DFT results

| formula | space group | case | functional | result | observed |
|---|---|---|---|---|---|
| hexagonal SrRu$_{3}$Rh$_{3}$As$_{4}$ | P$\bar{6}$m2, #187 | - | GGA-PBE | shear modulus 79 GPa; Young's modulus 206 GPa | - |
| tetragonal Mg$_{3}$ScO$_{3}$N | P4/mmm, #123 | - | r²SCAN | electronic permittivity by r2SCAN 4.64 | - |
| monoclinic HfSSe | C2/m, #12 | isolated sheet, 2 monolayers | GLLB-SC | hole mass (harmonic mean over directions) 0.227 m_e | - |
| rhombohedral La$_{2}$FeRhO$_{6}$ | R$\bar{3}$, #148 | - | r2SCAN+U | largest atomic moment 3.92 μB; magnetisation 0.00 T; lead of parallel spins over the best other order -16 meV per magnetic atom | - |
| cubic Cs$_{2}$TlVF$_{6}$ | Fm$\bar{3}$m, #225 | - | r2SCAN+U | volume 19.7 Å³ per atom | volume = 19.68 Å³/atom (diffraction) |
| orthorhombic BaSbAs | Cmcm, #63 | - | r2SCAN+rVV10 | volume 31.7 Å³ per atom | - |
| B2 RuGa | Pm-3m | at 3 GPa | r²SCAN | density of states within about 0.2 eV of the Fermi level 0.835 states/eV per atom; mean Fermi velocity 5.037 10⁵ m/s | - |
| YbPd2Ge2 | I4/mmm | - | r²SCAN | density 9.61 g/cm³; energy above competing phases -22 meV/atom; cohesive energy 4.36 eV/atom; states at Fermi level 0.82 per eV per atom | - |
| trigonal NaAl$_{3}$Ti$_{2}$O$_{9}$ | P$\bar{3}$, #147 | - | r²SCAN | volume 9.8 Å³ per atom | - |
| InBi | P4/nmm | - | rev-vdW-DF2 | density 8.84 g/cm³; states at Fermi level 0.22 per eV per atom | - |
| rhombohedral Sc$_{3}$InN$_{4}$ | R$\bar{3}$m, #166 | - | GGA-PBE | hole mass (harmonic mean over directions) 0.405 m_e; shear modulus (Hill average) 123.1 GPa; Young's modulus (Hill average) 303.6 GPa; elastic constant C11 383.6 GPa; elastic constant C12 102.5 GPa | - |
| orthorhombic LiGaSi$_{2}$N$_{4}$ | Pmn2$_{1}$, #31 | - | HSE | computed band gap 5.22 eV | - |
| trigonal Li$_{2}$HF | P$\bar{3}$m1, #164 | - | r²SCAN | volume 9.4 Å³ per atom | - |
| monoclinic Ni$_{2}$SbAs$_{2}$P (110) | Pm, #6 | - | RPBE | adsorption energy of C by RPBE 3.35 eV; adsorption energy of CH3 by RPBE 0.33 eV; adsorption energy of C less that of CH3 by RPBE 3.02 eV | - |
| chalcopyrite CuAlS2 | I-42d | - | r²SCAN | density 3.50 g/cm³; energy above competing phases -80 meV/atom; cohesive energy 4.32 eV/atom | density = 3.45 g/cm³ |
| orthorhombic Na$_{2}$MnO$_{3}$ | Fddd, #70 | - | r2SCAN+U | computed band gap 2.59 eV | - |